- MgPb3S4 (Pm-3m): PET-OMAD-S (machine-learned potential) VRH shear modulus G 30.32 GPa, Young's modulus (Voigt–Reuss–Hill average) 77.63 GPa, maximum zone-centre vibrational frequency of the computational cell 156.2 cm-1, Poisson's ratio (Hill) 0.280, speed of sound (longitudinal, polycrystalline) 3.859 km s⁻¹, isotropic aggregate VS 2.132 km s⁻¹
- Cd8SeS3Te4 (P3m1): SevenNet-0 (machine-learned potential) VRH shear modulus G 9.84 GPa, Young's modulus (Voigt–Reuss–Hill average) 27.15 GPa, second-order elastic constant C11 49.76 GPa, second-order elastic constant C12 32.33 GPa, second-order elastic constant C13 28.76 GPa, second-order elastic constant C33 60.82 GPa
- AlB3N4 (P-43m): GGA-PBEsol VRH shear modulus G 243.9 GPa, Young's modulus (Voigt–Reuss–Hill average) 581.4 GPa, second-order elastic constant C11 558.0 GPa, second-order elastic constant C12 192.7 GPa, second-order elastic constant C44 296.0 GPa
- β-yttrium disilicate (C2/m): PET-OMAD-S (machine-learned potential) VRH shear modulus G 59.31 GPa, Young's modulus (Voigt–Reuss–Hill average) 156.0 GPa, Poisson's ratio (Hill) 0.315, speed of sound (longitudinal, polycrystalline) 7.380 km s⁻¹, isotropic aggregate VS 3.835 km s⁻¹, Debye temperature (elastic) 544.1 K; vs experiment: shear modulus 65 GPa, Young's modulus 188 GPa (beta (type C), ceramic, 300 K, nanoindentation), Poisson's ratio 0.32
- gallium antimonide (GaSb), uniaxial [001] strain of +1%: GGA-PBEsol VRH shear modulus G 30.78 GPa, Young's modulus (Voigt–Reuss–Hill average) 76.69 GPa, energy difference ΔE with respect to the unstrained lattice 0.389 meV/atom, uniaxial tensile stress (negative in compression) 0.593 GPa, Poisson's ratio (Hill) 0.246, speed of sound (longitudinal, polycrystalline) 4.054 km s⁻¹; vs experiment: unstrained GaSb (F-43m): shear modulus 34.2 GPa (isotropic average of measured elastic constants), Poisson's ratio 0.248 (isotropic average of measured elastic constants), longitudinal speed of sound 4.3 km/s; unstrained GaSb (zincblende, F-43m): Young's modulus 88 GPa (isotropic polycrystal average)
- HfSiC2 (P-4m2), (001)-plane biaxial strain: +1%: GGA-PBEsol VRH shear modulus G 42.31 GPa, Young's modulus (Voigt–Reuss–Hill average) 117.1 GPa, second-order elastic constant C11 303.3 GPa, second-order elastic constant C12 65.93 GPa, second-order elastic constant C13 128.1 GPa, second-order elastic constant C33 255.5 GPa
- NbRuRhAl (P4mm): PET-OMat-S (machine-learned potential) VRH shear modulus G 72.31 GPa, Young's modulus (Voigt–Reuss–Hill average) 194.2 GPa, second-order elastic constant C11 276.2 GPa, second-order elastic constant C12 152.4 GPa, second-order elastic constant C13 180.8 GPa, second-order elastic constant C33 271.3 GPa
- ferroelectric lithium niobate (R3c): PET-OMAD-S (machine-learned potential) VRH shear modulus G 68.33 GPa, Young's modulus (Voigt–Reuss–Hill average) 169.9 GPa, second-order elastic constant C11 199.9 GPa, second-order elastic constant C12 48.20 GPa, second-order elastic constant C13 68.83 GPa, second-order elastic constant C33 225.0 GPa; vs experiment: shear modulus 68 GPa, Young's modulus 170 GPa, C11 203 GPa (single crystal), C12 53 GPa (single crystal), C13 75 GPa (trigonal, single crystal, 293 K, ultrasonic), C33 245 GPa (single crystal, constant field)
- zinc silicon nitride (ZnSiN2) (R3m): PET-OMAD-S (machine-learned potential) VRH shear modulus G 94.61 GPa, Young's modulus (Voigt–Reuss–Hill average) 241.8 GPa, second-order elastic constant C11 331.8 GPa, second-order elastic constant C12 110.8 GPa, second-order elastic constant C13 95.35 GPa, second-order elastic constant C33 367.7 GPa
- Hg4Te3Se (P-43m): GGA-PBE (remark: doubtful) VRH shear modulus G 10.72 GPa, Young's modulus (Voigt–Reuss–Hill average) 29.25 GPa, Poisson's ratio (Hill) 0.364, speed of sound (longitudinal, polycrystalline) 2.596 km s⁻¹, isotropic aggregate VS 1.200 km s⁻¹, Debye temperature (elastic) 122.7 K
- MgHg2Te3 (I-4m2): SevenNet-l3i5 (machine-learned potential) VRH shear modulus G 11.84 GPa, Young's modulus (Voigt–Reuss–Hill average) 31.83 GPa, second-order elastic constant C11 53.65 GPa, second-order elastic constant C12 19.33 GPa, second-order elastic constant C13 29.45 GPa, second-order elastic constant C33 42.36 GPa
- GaBNAs (P-6m2), +1% biaxial strain in the (0001) plane: PBE+D3(BJ) VRH shear modulus G 43.65 GPa, Young's modulus (Voigt–Reuss–Hill average) 107.5 GPa, second-order elastic constant C11 358.8 GPa, second-order elastic constant C12 114.3 GPa, second-order elastic constant C13 0.82 GPa, second-order elastic constant C33 27.67 GPa
- Ca3CdO4 (Pm-3m): PET-OMAD-S (machine-learned potential) VRH shear modulus G 69.31 GPa, Young's modulus (Voigt–Reuss–Hill average) 173.2 GPa, maximum zone-centre vibrational frequency of the computational cell 372.0 cm-1, energy relative to the composition-weighted average of CdO and CaO in their Fm-3m forms -10.35 meV/atom, Poisson's ratio (Hill) 0.250, speed of sound (longitudinal, polycrystalline) 6.714 km s⁻¹
- KLaO2 (R-3m): GGA-PBEsol VRH shear modulus G 38.21 GPa, Young's modulus (Voigt–Reuss–Hill average) 97.27 GPa, second-order elastic constant C11 166.2 GPa, second-order elastic constant C12 59.27 GPa, second-order elastic constant C13 32.68 GPa
- BAlN2 (P-4m2): GGA-PBEsol VRH shear modulus G 178.4 GPa, Young's modulus (Voigt–Reuss–Hill average) 437.9 GPa, second-order elastic constant C11 563.0 GPa, second-order elastic constant C12 42.94 GPa, second-order elastic constant C13 172.4 GPa
- KYS2 (R-3m): PET-OMAD-S (machine-learned potential) VRH shear modulus G 28.94 GPa, Young's modulus (Voigt–Reuss–Hill average) 71.26 GPa, second-order elastic constant C11 92.31 GPa, second-order elastic constant C12 22.79 GPa, second-order elastic constant C13 24.10 GPa, second-order elastic constant C33 72.68 GPa
- pretulite (scandium phosphate): GGA-PBEsol VRH shear modulus G 84.96 GPa, Young's modulus (Voigt–Reuss–Hill average) 217.9 GPa, second-order elastic constant C11 291.5 GPa, second-order elastic constant C12 44.29 GPa, second-order elastic constant C13 120.2 GPa
- InBP2 (P-4m2): GGA-PBEsol VRH shear modulus G 51.98 GPa, Young's modulus (Voigt–Reuss–Hill average) 133.0 GPa, maximum zone-centre vibrational frequency of the computational cell 634.5 cm-1, Poisson's ratio (Hill) 0.279, speed of sound (longitudinal, polycrystalline) 6.176 km s⁻¹, isotropic aggregate VS 3.419 km s⁻¹
- VNbCB (R3m): MACE-MPA-0 (machine-learned potential) VRH shear modulus G 167.2 GPa, Young's modulus (Voigt–Reuss–Hill average) 418.4 GPa, second-order elastic constant C11 472.6 GPa, second-order elastic constant C12 159.2 GPa, second-order elastic constant C13 199.3 GPa, second-order elastic constant C33 462.4 GPa
- cristobalite-like boron phosphate: r²SCAN+rVV10 VRH shear modulus G 66.30 GPa, Young's modulus (Voigt–Reuss–Hill average) 149.3 GPa, second-order elastic constant C11 159.9 GPa, second-order elastic constant C12 -37.12 GPa, second-order elastic constant C13 55.05 GPa
- Hf4CN3 (Pm-3m), under an applied pressure of 7.5 GPa: PET-OMat-S (machine-learned potential) VRH shear modulus G 167.6 GPa, Young's modulus (Voigt–Reuss–Hill average) 419.0 GPa, second-order elastic constant C11 599.1 GPa, second-order elastic constant C12 119.2 GPa, second-order elastic constant C44 131.4 GPa, Poisson's ratio (Hill) 0.250
- cubic sodium sulfide: GGA-PBE VRH shear modulus G 17.93 GPa, Young's modulus (Voigt–Reuss–Hill average) 44.33 GPa, second-order elastic constant C11 53.41 GPa, second-order elastic constant C12 15.27 GPa, second-order elastic constant C44 17.21 GPa; vs experiment: C11 81.4 GPa (antifluorite), C12 33.4 GPa (antifluorite), C44 21.3 GPa (antifluorite)
- W3Ni (Pm-3m): PET-OMAD-S (machine-learned potential) VRH shear modulus G 70.00 GPa, Young's modulus (Voigt–Reuss–Hill average) 190.6 GPa, second-order elastic constant C11 261.6 GPa, second-order elastic constant C12 213.1 GPa, second-order elastic constant C44 137.3 GPa, Poisson's ratio (Hill) 0.361
- rock-salt RbF (Fm-3m): GGA-PBEsol VRH shear modulus G 14.45 GPa, Young's modulus (Voigt–Reuss–Hill average) 37.17 GPa, second-order elastic constant C11 59.73 GPa, second-order elastic constant C12 13.64 GPa, second-order elastic constant C44 10.47 GPa, maximum zone-centre vibrational frequency of the computational cell 169.5 cm-1; vs experiment: shear modulus 13 GPa (rocksalt), Young's modulus 33.35 GPa (NaCl structure, polycrystal, 298 K, Voigt-Reuss-Hill average of single-crystal constants, from single-crystal elastic constants), C11 55.3 GPa (295 K), C12 14 GPa (295 K), C44 9.1 GPa (rock salt, single crystal)